In experiments on KNd2CuS4 (Cmcm), the volume is 24.27 Å³/atom (diffraction).
Task: estimate the r²SCAN result for KNd2CuS4 [Cmcm].
Answer: average volume per atom 24.7 Å3/atom

Task: estimate the r2SCAN + SOC result for VNbO5 [#129].
Answer: r²SCAN bandgap including SOC 2.10 eV

Task: estimate the r²SCAN result for ordered Mg0.25Hg0.5Zn0.25Se [#160] (uniaxial strain ∥ [0001]: +2.4%, transverse dimensions constant).
Answer: mean NN distance 2.580 Å, shortest Mg–neighbor distance in the first coordination shell 2.591 Å and d_max from Mg to its first coordination shell 2.611 Å

Task: estimate the r2SCANh result for Ag8GaAs7Se16 [P-1].
Answer: theoretical min. direct gap 1.29 eV, calculated density 6.24 g/cm³ and energy relative to competing phases 86 meV atom⁻¹

Q: What does r2SCAN+rVV10 give for Ru(0001)/AlF3(10−10) (remark: this method failed a lab check: a work of adhesion's change between two substrates)?
A: The W_sep is 0.21 J/m^2, the work of adhesion (limited to the metal's work of cohesion) is 0.21 J/m^2 and the contact angle (CA) is 159 °.

Task: estimate the HSE result for InCe3K3S8 [#166].
Answer: size of the largest magnetic moment inside any cerium atomic sphere 0.98 μ_B

In the lab, unstrained ZrB2 (P6/mmm) shows a volume of 10.18 Å³/atom (diffraction).
Q: What does SOGGA give for AlB2-type zirconium diboride (-3% [1-100] uniaxial strain)?
A: The average volume per atom is 9.8 Å3/atom.

Task: estimate the HSE result for MnAmS3 [Pnma].
Answer: theoretical Eg (one spin channel) 1.59 eV

Task: estimate the LAK result for MoNbSi4C6 [#156].
Answer: theoretical band gap 0.00 eV

Task: estimate the r2SCAN with HSE06 band edges result for Ge_{As} in skutterudite cobalt triarsenide (under the most favorable growth conditions for the defect).
Answer: formation energy at the VBM for charge state 0 -0.10 eV and formation energy at the VBM for charge state -1 -0.10 eV

As measured, Si (Fd-3m) has a shear modulus of 66.6 GPa (isotropic aggregate from single-crystal elastic data), a Young's modulus of 161 GPa (polycrystal), a Poisson's ratio of 0.279, a C11 of 167.72 GPa, a C12 of 65.23 GPa (diamond cubic, single crystal) and a C13 of 63.9 GPa (single crystal, literature standard; sample axes, axes 1 and 2 not cube axes).
Task: estimate the revPBE result for diamond cubic silicon.
Answer: modulus of elasticity in shear (isotropic) 62.1 GPa, Young's modulus of a randomly oriented polycrystal 150 GPa, effective isotropic Poisson ratio 0.209, elastic modulus C11 150 GPa, elastic modulus C12 54.0 GPa and elastic modulus C13 54.0 GPa

Q: What does r2SCAN+rVV10 give for TaSr3P3O [#62]?
A: The Sr rms displacement from equilibrium along a, ⟨u_a²⟩^(1/2), at 298 K is 0.097 Å, the rms displacement of Sr along the b axis at 298 K is 0.097 Å, the root mean square atomic displacement (Sr, ∥ c, 298 K) is 0.102 Å, the Ta rms displacement from equilibrium along a, ⟨u_a²⟩^(1/2), at 298 K is 0.076 Å, the rms displacement of Ta along the b axis at 298 K is 0.079 Å and the root mean square atomic displacement (Ta, ∥ c, 298 K) is 0.079 Å.